Computed values

Q: What does r2SCAN meta-GGA give for ordered Mg0.8Zn0.2O (I4/m)?
A: The net magnetic moment μ is 0.0 μB per atom.

Task: estimate the r²SCAN+SOC result for negative charge carriers (e⁻) in Te3SeO8 (P-1).
Answer: Seebeck coefficient α for a doping density of 1e+18/cm³ at 900 K -732 μV K⁻¹, Seebeck coefficient α for a doping density of 1e+19/cm³ at 900 K -534 μV K⁻¹, Seebeck coefficient α for a doping density of 1e+20/cm³ at 900 K -336 μV K⁻¹ and Seebeck coefficient α for a doping density of 1e+21/cm³ at 900 K -147 μV K⁻¹

Task: estimate the r2SCAN meta-GGA result for Ta2S3 (P6322).
Answer: energy offset ΔE to the next same-spin valence band 0.00 eV

Task: estimate the r²SCAN and HSE06 result for Ba2GdNbO6 (I4/m).
Answer: static relative permittivity 46
Measurements on it find a static permittivity of 40 (Hakki-Coleman resonator).

Q: What does r2SCAN meta-GGA give for K3RbZnAs2 (R3m)?
A: The volume per atom is 38 Å^3/atom.

Task: estimate the r2SCAN meta-GGA result for Ge2Si (I4/mmm) (initial structure: MoSi2 type).
Answer: formation energy 0.6 eV/atom

Q: What does r2SCAN meta-GGA give for the (100) facet of Eu2Os3B5 (C2) (Eu termination above B)?
A: The outward displacement of the outermost Eu atoms relative to the slab centre is 0.03 Å.

Task: estimate the TASK result for Cu2CdSiSe4 (Pmn21).
Answer: calculated minimum vertical band gap 1.409 eV

Task: estimate the r²SCAN+rVV10 result for AgBi2Se4 (C2/m).
Answer: G 10.1 GPa, tensile modulus 28.0 GPa, transverse contraction ratio 0.38, volumetric mass density 7.33 g/cm^3, K 33.4 GPa and universal anisotropic index 5.1

Q: What does r²SCAN+rVV10 give for Pb(001) on top of VB(111) (CrB type)?
A: The work of separation is 1.70 J/m^2, the W_ad (capped at 2γ_metal) is 0.93 J/m^2, the Young's contact angle is 0 degrees and the interfacial separation is 2.13 Å.

Task: estimate the r²SCAN with HSE06 band edges result for O_i in orthorhombic antimony sesquioxide (Pccn) (defect formation energy minimized over growth conditions) (remark: further charges may be stable).
Answer: formation energy (charge 0, Fermi level at VBM) 1.21 eV and formation energy (charge -2, Fermi level at VBM) 4.37 eV

Q: What does HSE06 hybrid DFT give for SrBaNI (P-6m2)?
A: The calculated band gap is 2.4 eV.

Q: What does r2SCAN meta-GGA give for MoIrZn (P4mm)?
A: The plasma frequency ω_p is 5.26 eV, the Fermi velocity v_F (rms) is 6.24 ×10⁵ m/s, the ρ_0λ product is 12.2 ×10⁻¹⁶ Ω m², the lowest free-carrier plasma energy is 3.42 eV, the ω_p,max is 5.97 eV and the resistivity × MFP along the best axis is 9.33 ×10⁻¹⁶ Ω m².

Q: What does HSE06 hybrid DFT give for C16H13CuIN2P (P-1)?
A: The calculated direct gap E_g^dir is 3.11 eV, the calculated band gap with SOC is 3.01 eV and the calculated minimum vertical band gap in the presence of SOC is 3.01 eV.

Q: What does r²SCAN+rVV10 give for Li2Pb3Br8 (C2/m)?
A: The average Bader charge of Li is 0.90 e, the average Bader charge of Pb is 1.20 e and the average Bader charge of Br is -0.68 e.

Q: What does r2SCAN meta-GGA give for Ca2VO3(AsO4) (Cm) (remark: without LO-TO splitting)?
A: The highest phonon wavenumber at q = 0 (without LO–TO splitting) is 937 cm⁻¹.

Q: What does r²SCAN+rVV10 give for Mg(0001) on top of RbI(100), fit 2 (remark: this method failed a lab check: work of separation)?
A: The work of separation is 0.197 J/m^2.

Task: estimate the PET-OMat-S (machine-learned potential) result for LiScSSe (P3m1).
Answer: lowest ω_opt(Γ) (< 0 if imaginary) 120.5 cm⁻¹

Q: What does r²SCAN+rVV10 give for C4H12BKO12Sr (P1)?
A: The volume per atom is 9 Å^3/atom.

Task: estimate the r2SCAN meta-GGA result for Mg3Ag2Ga4Al2 (P-3m1).
Answer: G 30.0 GPa, tensile modulus 78.6 GPa, transverse contraction ratio 0.31, volumetric mass density 5.00 g/cm^3, K 68.3 GPa and universal anisotropic index 0.49

Q: What does HISS give for V3MoRu12 (Imm2)?
A: The calculated band gap is 0.0 eV.

Task: estimate the r²SCAN+U result for Fe-langasite Sr3Fe3NbSi2O14 (calculated at 300 K).
Answer: grain-interior phonon thermal conductivity parallel to a at 100 nm grain size 1.1 W/m-K, κ_L along b in a single 100 nm grain 1.1 W/m-K and intragrain lattice thermal conductivity along c for a grain size of 100 nm 1.6 W/m-K

Task: estimate the r²SCAN+rVV10 result for Cu2HgSiTe4 (Pmn21).
Answer: G 24 GPa and tensile modulus 63 GPa

Task: estimate the optB88-vdW result for NbCo2Ti (Fm-3m).
Answer: net magnetic moment μ 0.6 μB per atom

Task: estimate the r²SCAN+U result for Mg30ZnFeO32 (P4/mmm).
Answer: Mg c-axis RMS displacement at 298 K 0.063 Å, root-mean-square displacement of magnesium perpendicular to the c axis at 298 K 0.063 Å, Zn c-axis RMS displacement at 298 K 0.066 Å, root-mean-square displacement of zinc perpendicular to the c axis at 298 K 0.067 Å, Fe c-axis RMS displacement at 298 K 0.061 Å and root-mean-square displacement of iron perpendicular to the c axis at 298 K 0.059 Å

Q: What does r2SCAN meta-GGA give for Ni2Zn3 (R-3m)?
A: The G is 53.6 GPa, the tensile modulus is 144 GPa, the transverse contraction ratio is 0.34, the volumetric mass density is 8.66 g/cm^3, the K is 150 GPa and the universal anisotropic index is 5.6.

Task: estimate the r2SCAN meta-GGA result for TaPt2B (P-1).
Answer: volumetric mass density 18.29 g/cm^3, E_hull (compound itself excluded from the hull) 121 meV/atom, cohesive energy per atom 6.98 eV/atom and density of states at the Fermi level 0.51 per eV per atom

Task: estimate the r2SCAN meta-GGA result for ordered InP0.5Sb0.5 (Pmn21).
Answer: volumetric mass density 5.262 g/cm^3, mean nearest-neighbour distance 2.627 Å, lattice parameter along the a axis 4.385 Å, b-axis lattice constant 7.639 Å, unit-cell edge length c 7.205 Å and average nearest-neighbor distance at the 4-coordinate In site 2.703 Å

Task: estimate the r²SCAN+rVV10 result for Ce7FeBr12 (R-3).
Answer: conduction-band effective mass 6.80 m_e

Task: estimate the HSE06 hybrid DFT result for cobalt hopping between interstitial positions in zinc blende aluminium arsenide (F-43m) (charge state +1, unpaired electrons: 2).
Answer: 3D migration barrier 0.80 eV

Q: What does r²SCAN+D3(BJ) give for a freestanding sheet of PtTeSe4 (P-1) (number of layers: 1)?
A: The valence band maximum below the vacuum level is 5.2 eV.

Q: What does r²SCAN+rVV10 with HSE06 band edges give for Cs2Se3(110) covered by CaO(100)?
A: The valence band offset E_v(CaO) − E_v(Cs2Se3) is -1.09 eV and the conduction band offset E_c(CaO) − E_c(Cs2Se3) is 2.58 eV.